Simulation summary

According to r2SCAN+rVV10, RaLa24As23 (I422) has a volume of 26.7 Å^3/atom. At the MEAM (force field) level, Ti3Pt4 (I4/mmm) (-0.8% uniaxial strain along [100]) shows a volume of 15.8 Å^3/atom. Experiment gives CaWO4 (I41/a) a volume of 13.02 Å³/atom (298 K, diffraction). At the MACE-MPA-0 (machine-learned potential) level, calcium wolframate (I41/amd, no. 141) shows a volume of 15.8 Å^3/atom. At the r2SCAN+rVV10 level, Sb2AsP (R3m) shows a volume of 24.9 Å^3/atom. According to r2SCAN+rVV10, ordered Ba0.5Sr0.5PdAs (P-3m1, no. 164) has a volume of 24.6 Å^3/atom. At the GAM level, Be7PbS5Se3 (P3m1, no. 156) shows a volume of 18.0 Å^3/atom. According to HSE06+D3(BJ), ZrSe2 (Cmc21) has a volume of 24.1 Å^3/atom. At the PBEsol level, LiCa (Pm-3m, no. 221) shows a volume of 30.6 Å^3/atom. According to r2SCAN, Al3PAsSb (C2221) (at 1.5 GPa) has a volume of 23.5 Å^3/atom. According to r2SCAN-L, PbNiIrCd (F-43m, no. 216) has a volume of 17.4 Å^3/atom. In experiments on AuSe (C2/m), the volume is 23.02 Å³/atom (diffraction). According to rVV10, β-gold monoselenide has a volume of 24.3 Å^3/atom. At the r2SCAN level, ordered Sr0.2Ca0.8Pd (P4/mmm, no. 123) shows a volume of 22.2 Å^3/atom. When unstrained AuAl2 (Fm-3m) is measured, the volume is 18.00 Å³/atom (diffraction). At the SCAN level, purple plague (gold dialuminide) (-1% equibiaxial strain in (111)) shows a volume of 17.5 Å^3/atom. At the r2SCAN+rVV10 level, Sr2SeBr2 (R-3m, no. 166) shows a volume of 33.9 Å^3/atom. At the SevenNet-0 (machine-learned potential) level, CuIrMg4 (I422, no. 97) shows a volume of 18.1 Å^3/atom. At the HSE06 level, Hg2SSe (I41/amd) (at 2 GPa) shows a volume of 21.6 Å^3/atom. At the SevenNet-0 (machine-learned potential) level, RbCsPtF6 (P312) shows a volume of 23.3 Å^3/atom. Measurements on Ga2Co11Ba6O26 (P-3m1) find a volume of 11.58 Å³/atom (diffraction). At the r2SCAN+U level, Ga2Co11Ba6O26 (P-3m1, no. 164) shows a volume of 11.7 Å^3/atom. According to r2SCAN, PdCeRa2O6 (Fm-3m, no. 225) has a volume of 15.3 Å^3/atom. According to r2SCAN, Rh3Ti3Ge2Si (P-62m, no. 189) has a volume of 14.7 Å^3/atom. According to PBEsol, BiAg3Se4 (Amm2, no. 38) has a volume of 25.3 Å^3/atom. Experiment gives LiInS2 (Pna21) a volume of 22.43 Å³/atom (diffraction). At the r2SCAN level, lithium indium disulfide (P3m1, no. 156) shows a volume of 20.5 Å^3/atom. At the HSE06 level, Al3InN3As (R3m, no. 160) (+0.75% equibiaxial strain in (0001)) shows a volume of 14.4 Å^3/atom. According to r2SCAN, NbZnN (Pmm2, no. 25) has a volume of 12.4 Å^3/atom. At the r2SCAN level, CuCo4Ti3 (R-3m, no. 166) shows a volume of 12.5 Å^3/atom. At the r2SCAN+rVV10 level, Rb6CrP4 (P63mc) shows a volume of 33.5 Å^3/atom. At the r2SCAN level, VTa5 (P-3m1, no. 164) shows a volume of 17.3 Å^3/atom. At the PBEsol level, ordered NiSb0.25As0.75 (P-3m1, no. 164) shows a volume of 14.7 Å^3/atom. At the PET-MAD-S 1.6 (machine-learned potential) level, ordered GaSe0.5S0.5 (Pmn21, no. 31) shows a volume of 24.8 Å^3/atom. According to r2SCAN+U, Li2FeV(P2O7)2 (P1) has a volume of 11.8 Å^3/atom. According to r2SCAN+rVV10, MoNb2Se4Te2 (P3m1, no. 156) has a volume of 24.2 Å^3/atom. At the r2SCAN level, ZnRhMgSr (R3m, no. 160) shows a volume of 24.0 Å^3/atom.